Simulation summary

r2SCAN run on GaRh5Sc2B2 in P4/mbm finished: avg. Im ε_inter for λ from 800 to 2500 nm = 32
r2SCAN run on Pd2Ni in I4/mmm finished: real permittivity ε′ at 633 nm = -15, imaginary part of the dielectric function at 633 nm = 19
r2SCAN run on RhFeTa2 in P4/mmm finished: magnetic polarization J = 0.046 T, Fermi-level spin polarization = 9 %
r2SCAN run on FeNi9Pt2 in P4/mmm (remark: metallic, and in good metals electrons carry most of the heat) finished: B/G ratio = 2.27, compressional wave velocity = 5.47 km/s, transverse speed of sound = 2.89 km/s, vm = 3.23 km/s, Debye temperature θD = 425 K, κL,min = 1.2 W/m-K
r2SCAN+U+rVV10 run on Ti2I3Br in Pmn21 finished: magnetic moment = 0.00 μ_B/atom
r2SCAN run on Zn8Ga2Al in C2/m finished: shear modulus = 25.6 GPa, Young's modulus = 68.7 GPa, Poisson's ratio = 0.34, ρ = 6.72 g/cm^3, B = 65.8 GPa, universal anisotropy factor AU = 3.5
r2SCAN with HSE06 band edges run on rhombohedral tetraboron carbide, aluminum on the carbon site (Al_C), site 3a at 0 0 0 finished: (0/+1) donor level above the valence band = 1.10 eV, (0/+1) donor level below the conduction band = 1.43 eV, (−1/0) acceptor level above the valence band = 2.04 eV, (−1/0) acceptor level below the conduction band = 0.49 eV
r2SCAN run on Zn2Mg2Se3Te in Pm finished: heat of formation = -1.06 eV atom⁻¹
r2SCAN run on BiGaCdTe in R3m (remark: without LO-TO splitting) finished: maximum zone-center phonon frequency (no LO-TO splitting) = 186 1/cm
r2SCAN+rVV10 run on Y5Bi4Te in I4/m finished: C_abs/V of a small sphere in water (400–700 nm) = 11 μm²/μm³, C_abs/V of a small sphere in water (700–1350 nm) = 3.9 μm²/μm³
r2SCAN+rVV10 run on film of Sn(100) on MgTiO3(10−14) (ilmenite structure) finished: interfacial distance = 2.26 Å
r2SCAN and r2SCAN+rVV10 run on UH4C8O6 in P-1 finished: highest infrared-active longitudinal optical mode frequency = 3203 1/cm
r2SCAN and HSE06 run on hexagonal gadolinium oxysulphide in P-3m1 finished: highest infrared-active longitudinal optical mode frequency = 550 1/cm
r2SCAN run on AlInO3 in R-3 finished: mean onsite force constant of the indium atoms = 293 N/m, mean onsite force constant of the aluminum atoms = 286 N/m, mean onsite force constant of the oxygen atoms = 238 N/m
r2SCAN run on AlGa2MgSr in I-4m2 finished: average Bader charge of Sr = 1.35 e, average Bader charge of Mg = 1.47 e, average Bader charge of Ga = -1.66 e, average Bader charge of Al = 0.51 e
r2SCAN run on LaRhGa in Pnma finished: avg. Im ε_inter for λ from 800 to 2500 nm = 31
r2SCAN run on SnPaGaO6 in P-31c finished: DOS effective mass md* of the conduction band = 29 m₀, effective density of states in the conduction band at 300 K = 3.9e+21 cm⁻³, energy separation to the next conduction band = 0.00 eV, effective mass of holes = 1.7 m₀, valence band DOS mass = 7.2 m₀, effective density of states in the valence band at 300 K = 4.8e+20 cm⁻³
r2SCAN run on zircon-type gadolinium orthovanadate, neutral oxygen vacancy (Vac_O), O-rich finished: formation energy before geometry optimization = 5.94 eV, change in total magnetic moment = 0.0 Bohr magnetons
HSE06 run on wurtzite aluminium arsenide in P63mc finished: calculated minimum direct band gap = 2.53 eV, calculated band gap including spin-orbit coupling = 2.29 eV, calculated minimum direct band gap with spin-orbit coupling = 2.42 eV [experiment: AlAs (zincblende, F-43m): smallest direct gap = 3.02 eV (300 K, earlier measurement quoted from literature), band gap = 2.13 eV (300 K)]
r2SCAN run on C14 Laves phase Mn2Th in P63/mmc finished: principal component of the electric field gradient at the thorium site = -8.09 ×10²¹ V/m², EFG asymmetry (Th) = 0.19, absolute value of the nuclear quadrupole coupling constant of thorium = 609 MHz, frequency of the uppermost Th NQR line = 181 MHz
HSE06 run on HfZr3O8 in I-42m finished: calculated energy gap = 5.86 eV
PBEsol run on MnCu2SiSSe3 in Cm finished: heat of formation = -0.35 eV atom⁻¹
r2SCAN run on Al2Cu3Pt3 in Pmmm finished: K0 = 199 GPa
r2SCAN+rVV10 run on cubic Cu(100) on top of monoclinic HfZrO4(001) [ferroelectric hafnia (100)] (remark: this method failed a lab check: work of separation) finished: ideal work of separation (W_sep) = 1.16 J/m²